{"compound": "SrAlSiH", "space_group": "P3m1, #156", "system": "-1.5% isotropic strain within the (0001) plane", "method": "PBE0@PBE", "computed smallest direct gap [eV]": 2.479}
{"compound": "LiSrGaN2", "space_group": "P3m1, #156", "method": "DFT-HSE06", "computed least direct gap [eV]": 1.62}
{"compound": "Ca2AsI", "space_group": "R-3m, #166", "system": "spin-paired calculation", "lab value": "Ca2AsI (R-3m): volume = 31.10 Å³/atom (diffraction)", "method": "DFT-r2SCAN", "volume [Å³ per atom]": 31}
{"compound": "SrGe2O5", "space_group": "Pbam", "method": "DFT-HSE06", "computed band gap [eV]": 4.2}
{"compound": "ZrWRu2P2", "space_group": "P21/m", "system": "(11-1) surface", "method": "PET-MAD, on structures that it relaxed and DFT didn't", "remark": "on (11−1), with the saddle 0.81 eV below the gas", "barrier to splitting gaseous N2 by a learned potential, which relaxed the structures [eV]": 0.00}
{"compound": "GeSiO4", "space_group": "Cc, #9", "system": "+2% biaxial strain in (100), no Poisson relaxation", "method": "DFT-r2SCAN", "remark": "doubtful", "hole mass (harmonic mean over directions) [m_e]": 7.610}
{"compound": "Mg3Tl", "space_group": "I4/mmm, #139", "method": "DFT-r2SCAN", "density [g/cm³]": 5.06, "cohesive energy [eV/atom]": 1.84, "states at Fermi level [per eV per atom]": 0.386}
{"compound": "Ta2NbCN2", "space_group": "Amm2, #38", "method": "DFT-r2SCAN", "phonon-limited resistivity at 300 K [μΩ cm]": 24}